First-principles data

Task: estimate the PET-OMat-S (machine-learned potential) result for VCu in P4/mmm, tetragonal.
Answer: E_form 0.12 eV atom⁻¹

Q: What does r²SCAN give for SrTa2O6 in Pnma?
A: The square root of the a-axis mean-square displacement of Sr at 298 K is 0.098 Å, the Sr rms displacement from equilibrium along b, ⟨u_b²⟩^(1/2), at 298 K is 0.068 Å, the r.m.s. amplitude of thermal vibration of Sr along the c-axis at T = 298 K is 0.072 Å, the square root of the a-axis mean-square displacement of Ta at 298 K is 0.058 Å, the Ta rms displacement from equilibrium along b, ⟨u_b²⟩^(1/2), at 298 K is 0.062 Å and the r.m.s. amplitude of thermal vibration of Ta along the c-axis at T = 298 K is 0.060 Å.

Task: estimate the r²SCAN result for Sc8O2N in P-3m1, trigonal.
Answer: C11 144 GPa, C12 85.9 GPa, C13 44.5 GPa, C33 98.0 GPa, C44 48.1 GPa and C14 -5.5 GPa

Task: estimate the r2SCAN+rVV10 result for the (100) surface of smirnite (Bi2O2(TeO3)) (2 O termination above Bi, from the bulk band edges).
Answer: surface ionization potential 5.63 eV

Task: estimate the r2SCAN+U+rVV10 result for Ag6NiCl12 in R-3.
Answer: E_form -0.58 eV atom⁻¹

Q: What does r2SCAN+rVV10 give for Cs4PaU3S12 in Im-3m, cubic?
A: The U-site μ_spin magnitude (incl. SOC) is 1.10 Bohr magnetons.

Q: What does r2SCAN+U give for MgFeSb4O12 in Cmmm, orthorhombic?
A: The highest magnetic moment on any atom is 3.46 Bohr magnetons, the μ_0M_s is 0.00 T and the E(lowest non-FM order) − E(FM) is -5 meV per magnetic atom.

Q: What does r²SCAN give for ScCu2Zn10 in Fmmm, orthorhombic?
A: The plasma frequency is 5.33 eV, the Fermi velocity v_F (rms) is 6.72 ×10⁵ m/s, the ρλ is 12.7 ×10⁻¹⁶ Ω m², the lowest free-carrier plasma energy is 5.04 eV, the largest intraband plasma frequency is 5.79 eV and the electrical resistivity times electron mean free path (ρ·λ) for transport along the best axis is 11.7 ×10⁻¹⁶ Ω m².

Task: estimate the r2SCAN+U result for CuAl2Si2O7F2 in Pnma, orthorhombic.
Answer: volume per atom 10.6 Å^3/atom

Q: What does r2SCAN+rVV10 give for La2Tc2Br in P63/mmc?
A: The ⟨V_Bader⟩(La) is 24.3 Å3, the ⟨V_Bader⟩(Tc) is 23.6 Å3 and the ⟨V_Bader⟩(Br) is 35.4 Å3.

Q: What does r2SCAN shifted to the HSE06 gap give for Li2PbPuS4 in P2/m, monoclinic?
A: The long-wavelength refractive index is 2.87, the optical dielectric constant is 8.26, the index of refraction at 589 nm is 2.78, the optical birefringence (λ → ∞) is 0.431, the optical anisotropy Δn (589 nm) is 0.319 and the threshold energy for direct absorption of 1 per micrometer is 0.86 eV.

Q: What does DFT-LDA give for Rb2TlI3 in Immm, orthorhombic?
A: The G_H is 6.67 GPa, the modulus of elasticity (Hill average) is 17.71 GPa, the ν_VRH is 0.327, the speed of sound (longitudinal, polycrystalline) is 2.298 km s⁻¹ and the polycrystalline transverse sound velocity is 1.165 km s⁻¹.

Task: estimate the r²SCAN result for ordered Hf0.5Ti0.5N in P6_3/mmc, hexagonal.
Answer: Ti quadrupolar coupling constant C_Q (absolute value) 3.43 MHz, frequency of the uppermost Ti NQR line 0.735 MHz, electric field gradient V_zz at N -0.49 ×10²¹ V/m², EFG asymmetry parameter η at the N site 0.00, N quadrupolar coupling constant C_Q (absolute value) 0.241 MHz and frequency of the uppermost N NQR line 0.181 MHz

Q: What does r²SCAN give for double perovskite Sr2FeMoO6 in I4/m, tetragonal?
A: The E_form is -2.60 eV atom⁻¹.

Q: What does r²SCAN give for K2CuF8 in C2/m, monoclinic?
A: The electric field gradient V_zz at K is 1.90 ×10²¹ V/m², the EFG asymmetry parameter η at the K site is 0.64, the K quadrupolar coupling constant C_Q (absolute value) is 2.77 MHz, the frequency of the uppermost K NQR line is 1.48 MHz, the electric field gradient V_zz at Cu is -12.4 ×10²¹ V/m² and the EFG asymmetry parameter η at the Cu site is 0.01.

Q: What does r²SCAN give for SrCaMg in P4/nmm, tetragonal?
A: The plasma frequency is 3.54 eV, the Fermi velocity v_F (rms) is 4.34 ×10⁵ m/s, the ρλ is 18.1 ×10⁻¹⁶ Ω m², the lowest free-carrier plasma energy is 2.68 eV, the largest intraband plasma frequency is 3.90 eV and the electrical resistivity times electron mean free path (ρ·λ) for transport along the best axis is 15.1 ×10⁻¹⁶ Ω m².

Q: What does r2SCAN + SOC give for electrons as charge carriers in Sr4RhTaO8 in Cmmm, orthorhombic?
A: The Seebeck coefficient at 900 K and a carrier concentration of 1e+18 cm⁻³ is -616 μV K⁻¹, the Seebeck coefficient at 900 K and a carrier concentration of 1e+19 cm⁻³ is -418 μV K⁻¹, the Seebeck coefficient at 900 K and a carrier concentration of 1e+20 cm⁻³ is -223 μV K⁻¹ and the Seebeck coefficient at 900 K and a carrier concentration of 1e+21 cm⁻³ is -91 μV K⁻¹.

Task: estimate the r2SCAN+rVV10 result for Ba3Bi2O in Cmcm, orthorhombic.
Answer: interband imaginary permittivity ε″ at 0.5 eV 9.9, interband imaginary permittivity ε″ at 0.75 eV 3.9, interband imaginary permittivity ε″ at 1 eV 2.9, interband imaginary permittivity ε″ at 1.25 eV 2.3, interband imaginary permittivity ε″ at 1.5 eV 2.2 and interband imaginary permittivity ε″ at 2 eV 2.3

Task: estimate the SevenNet-0 (machine-learned potential) result for the (100) V7Rh surface in I4/mmm, tetragonal (t_film = 8.4 Å).
Answer: E_surf 2.58 J/m^2

Task: estimate the r²SCAN result for UO2(SeO4) in P21/c.
Answer: nearest-neighbour bond length d(Se–O) 1.63 Å and nearest-neighbour bond length d(U–O) 1.76 Å

Task: estimate the r2SCAN+rVV10 with HSE06 band edges result for P4/nmm AgLaOS(103) covered by P-3m1 Pr2O2Se(01-11) (remark: 4f levels left out).
Answer: ΔE_v (Pr2O2Se relative to AgLaOS) 0.23 eV and ΔE_c (Pr2O2Se relative to AgLaOS) 0.84 eV

Q: What does WC give for Na2BaSiSe4 in I-42m, tetragonal?
A: The E_form is -1.26 eV atom⁻¹.

Q: What does r2SCAN+rVV10 give for CuGeS3 in P21/m (at 600 K) (remark: metallic, and in good metals electrons carry most of the heat; the lattice part leaves out scattering by electrons, so may be too high)?
A: The κ_L along a in a single 100 nm grain is 1.8 W m⁻¹ K⁻¹, the single-grain lattice thermal conductivity κ_l (b axis, 100 nm grain) is 4.9 W m⁻¹ K⁻¹ and the lattice thermal conductivity along the c axis within a single 100 nm grain is 0.35 W m⁻¹ K⁻¹.

Task: estimate the r2SCAN+rVV10 result for Fddd TiGe2(111) on Fm-3m TiC(100).
Answer: W_sep 1.77 J/m^2, minimum interfacial distance 1.94 Å and Φ(TiGe2) − Φ(TiC) -0.156 eV

As measured, AgAlS2 (I-42d) has a band gap of 3.13 eV (single crystal, room-temperature gap).
Q: What does r²SCAN give for AgAlS2 in Pna21?
A: The calculated VBM–CBM gap is 2.67 eV.

Q: What does r²SCAN give for HfAuGa in F-43m, cubic?
A: The stiffness matrix element C44 is 78.65 GPa, the ν_VRH is 0.313, the speed of sound (longitudinal, polycrystalline) is 4.199 km s⁻¹, the polycrystalline transverse sound velocity is 2.189 km s⁻¹ and the elastic-constant Debye temperature T_D is 268.7 K.

Q: What does r2SCAN+U give for Cu3MnO6 in P2_1/c, monoclinic?
A: The distance to the convex hull is 152 meV per atom and the D_calc is 5.88 g cm⁻³.

Q: What does r²SCAN give for the (20-1) Sr2In2O5 surface in C2/m, monoclinic (a half layer of O termination above Sr, from the bulk band edges)?
A: The surface EA is 1.23 eV.

Task: estimate the r2SCAN+rVV10 result for Imma Ca3GeO(001) on F-43m ScAuSn(110).
Answer: W_sep 1.70 J/m^2, minimum interfacial distance 2.88 Å and interface dipole -2.00 eV

Task: estimate the r²SCAN result for CeHf7O16 in P-1, triclinic.
Answer: F_vib(50 K) 66 meV per atom, F_vib(100 K) 64 meV per atom, F_vib(200 K) 55 meV per atom, F_vib(298 K) 39 meV per atom, F_vib(600 K) -48 meV per atom and F_vib(1000 K) -218 meV per atom

Task: estimate the r2SCAN+rVV10 result for the (111) surface of MgSnBi2 in I-42d.
Answer: E_surf 0.54 J/m^2

Q: What does r2SCAN+rVV10 with HSE06 band edges give for P4mm BaTiO3(100) covered by P4_2/mnm MgSb2O6(100), fit 2?
A: The ΔE_v (MgSb2O6 relative to BaTiO3) is -0.921 eV and the ΔE_c (MgSb2O6 relative to BaTiO3) is -0.933 eV.